Calculated properties

Within r2SCAN+rVV10, KPbScCl6 (potassium lead scandium chloride) in P-31c, no. 163 is found to have a nearest neighbours (Sc–Cl) of 2.50 Å, a nearest neighbours (Pb–Cl) of 2.88 Å and a nearest neighbours (K–Cl) of 3.09 Å.
Within r2SCAN+U, Bi2Fe4O9 in Pbam is found to have a calculated least direct gap of 2.61 eV. In experiments on Bi2Fe4O9 (Pbam), the smallest direct gap is 2.8 eV (film, optical).
GdBiOSe2 in P4/nmm was studied in r2SCAN+rVV10 shifted to the HSE06 gap, where its calculated onset above band gap equals 0.02 eV, its onset of direct absorption at 10 per μm equals 1.39 eV and its efficiency of an ideal solar cell 0.5 μm thick by direct absorption equals 30.7 %.
Within r2SCAN+D3(BJ), SiSe2 in Ibam, no. 72 (remark: doubtful: it relaxed to a cell whose proportions differ from the given one's by over 8%; without LO-TO splitting) is found to have a top optical phonon of 508 cm-1. As measured, it has a highest zone-centre phonon of 515 cm⁻¹ (bulk chain structure of edge-sharing tetrahedra, Raman).
RbHo(SeO4)2 in P-3, no. 147 was studied in r²SCAN, where its nearest neighbours (Se–O) equals 1.61 Å, its nearest neighbours (Ho–O) equals 2.22 Å and its nearest neighbours (Rb–O) equals 3.18 Å.
Hf3Ni3As4 (hafnium nickel arsenide) in I-43d, no. 220 was studied in r2SCAN+SOC, where its valence spin splitting equals 65 meV and its conduction spin splitting equals 0.00 meV.
V2GaC (vanadium gallium carbide) in R-3m, no. 166 was studied in optB86b-vdW, where its density of states within about 0.2 eV of the Fermi level equals 0.628 states/eV per atom and its mean Fermi velocity equals 3.128 10⁵ m/s.
Li3Ag3ZnF8 (lithium silver zinc fluoride) in R-3m, no. 166 was studied in r2SCAN+SOC, where its valence spin splitting equals 0.00 meV, its valence spin splitting coefficient α equals 0.00 eV Å, its conduction spin splitting equals 0.00 meV and its conduction spin splitting coefficient α equals 0.00 eV Å.